Simulation summary

Formula  Symmetry  System  Theory  Remark  Result  lab value
MnCo<sub>4</sub>Ni<sub>4</sub> (100) surface  #139  11.1 Å thick  PBEsol  -  density of states within about 0.2 eV of the Fermi level 1.282 states/eV per atom; spin polarisation near the Fermi level -50.14 %; largest spin moment on one atom 2.992 μB  -
Ba3BiRuIrO9  Cc  -  r2SCAN  -  field gradient Vzz (Bi) 3.02 ×10²¹ V/m²; quadrupole coupling size (Bi) 30.8 MHz; highest NQR line (Bi) 5.13 MHz; field gradient Vzz (Ru) 1.77 ×10²¹ V/m²  -
Ta<sub>3</sub>ZrVN<sub>5</sub>  #156  -  LDA  doubtful: it includes the strain energy of another functional's geometry  energy of formation -1.8 eV/atom  -
CoSbAs  Pmn21  -  r2SCAN  -  electrons per atom (filled shells, As 4s) 1.7; band centre from the Fermi level (filled shells, As 4s) -11.06 eV; electrons per atom (filled shells, As 4p) 3.5; band centre from the Fermi level (filled shells, As 4p) -3.47 eV  -
Zr<sub>2</sub>CuAg  #99  -  r2SCAN  metallic, and in good metals electrons carry most of the heat  electronic thermal conductivity by Wiedemann Franz at 300 K 40 W/(m K); bulk over shear modulus 2.38; longitudinal sound speed 4.85 km/s; transverse sound speed 2.51 km/s; mean sound speed 2.81 km/s; Debye temperature 316 K; minimum lattice thermal conductivity 0.78 W/(m K)  -
YIrPO  #129  193Ir Mössbauer spectrum  r2SCAN  -  isomer shift against Ir metal (Ir) -0.41 mm/s  -
plutonium oxide chloride  #166  -  r2SCAN+rVV10  -  mean electron mass 9.80 m_e  -
Co2CuGe2  Pmma  -  r2SCAN with spin–orbit coupling  -  spin magnetisation 0.16 T  -
ZnMnSn<sub>2</sub>O<sub>6</sub>  #146  -  r2SCAN with spin–orbit coupling  -  magnetic anisotropy constant 0.027 MJ/m³; magnetic anisotropy energy 0.020 meV per magnetic atom  -
BaCaAs<sub>2</sub>  #189  electrons  r2SCAN with spin–orbit coupling  The undoped crystal's own electrons and holes change the coefficient by 10 μV/K or more up to 10¹⁸ per cm³ at 300 K, up to 10¹⁹ at 600 K and up to 10²⁰ at 900 K, and the second set's often at heavier doping and lower temperature too. Those values hang on the gap, and on giving electrons and holes the same relaxation time. r2SCAN usually makes a gap too narrow. HSE06 gives these bands a gap of 0.46 eV  Seebeck coefficient at 600 K (doping 1e+18 per cm³) -196 μV/K; Seebeck coefficient at 600 K (doping 1e+19 per cm³) -246 μV/K; Seebeck coefficient at 600 K (doping 1e+20 per cm³) -217 μV/K; Seebeck coefficient at 600 K (doping 1e+21 per cm³) -33 μV/K  -
InSeO3F(100) slab  P-1  8.2 Å thick film  r2SCAN  -  surface electron affinity 4.2 eV  -
Sc<sub>4</sub>Hf  #65  -  r2SCAN  metallic, and in good metals electrons carry most of the heat  bulk over shear modulus 1.70; longitudinal sound speed 4.76 km/s; transverse sound speed 2.73 km/s; mean sound speed 3.04 km/s; Debye temperature 313 K; minimum lattice thermal conductivity 0.68 W/(m K)  -
amorphous Ta0.9Ti0.1O2.45 on GaN  -  -  r2SCAN with hybrid band edges  a learned potential made the glass  hole barrier 1.234 eV  -
LaFeO<sub>2</sub>(O<sub>2</sub>)  #2  -  r2SCAN+U  -  elastic constant (C44) 48.7 GPa; elastic constant (C55) 62.1 GPa; elastic constant (C66) 35.4 GPa; elastic constant (C14) -11.8 GPa; elastic constant (C15) 1.2 GPa; elastic constant (C16) -18.3 GPa  -
CdHg2S2Se  C2  -  HSE06  -  calculated band gap 1.8 eV  -
BaSn<sub>3</sub>O<sub>4</sub>  #190  -  WC  -  calculated band gap 1.6 eV  -
MoNi<sub>3</sub>  #59  -  EAM (force field)  doubtful: it relaxed to a cell whose proportions differ from the given one's by over 8%; without LO-TO splitting  top optical phonon 304 cm-1  -
In2P2O7  P21/c  holes  r2SCAN with spin–orbit coupling  The holes are so heavy that they may hop rather than move in bands, which the calculation assumes  highest power factor over relaxation time (300 K) 7.0 ×10¹⁰ W/(m K² s); highest power factor over relaxation time (600 K) 9.9 ×10¹⁰ W/(m K² s); highest power factor over relaxation time (900 K) 11 ×10¹⁰ W/(m K² s)  -
ScInTe<sub>3</sub>  #36  -  r2SCAN+rVV10  -  rms displacement along one axis at 0 K (Sc) 0.052 Å; rms displacement along one axis at 0 K (In) 0.045 Å; rms displacement along one axis at 0 K (Te) 0.042 Å  -
B8 manganous oxide  -  start: HSE06  G0W0 from HSE06  -  band gap by G0W0 from HSE06 3.63 eV; least direct gap within one spin by G0W0 from HSE06 4.13 eV; splitting of the conduction edge between the spins by G0W0 from HSE06 0.00 eV; splitting of the valence edge between the spins by G0W0 from HSE06 0.00 eV  MnO (Fm-3m): band gap = 4.13 eV (powder, UV-vis spectroscopy)
LaF<sub>2</sub>I  #166  biaxial ε<sub>∥</sub> = -1.5%, (0001) plane  PBEsol+D3  -  calculated smallest direct gap 2.922 eV  -
Rb<sub>2</sub>LiVCl<sub>6</sub>  #12  -  r2SCAN+U  -  elastic constant (C46) -0.6 GPa  -
Nb<sub>3</sub>Ru<sub>5</sub>  #65  -  r2SCAN  -  resistivity times mean free path along worst axis 13.8 ×10⁻¹⁶ Ω m²  -
tellurium(IV) fluoride  #19  substitutional antimony impurity at the tellurium site (SbTe)  r2SCAN+rVV10, against HSE06's band edges  -  defect's deepest level, from the nearer band edge 2.49 eV; defect's donor level, below the conduction-band bottom 3.39 eV; defect's acceptor level, above the valence-band top 2.49 eV; defect's classical barrier to capture 0.45 eV; peak energy of the acceptor's emission 1.90 eV  -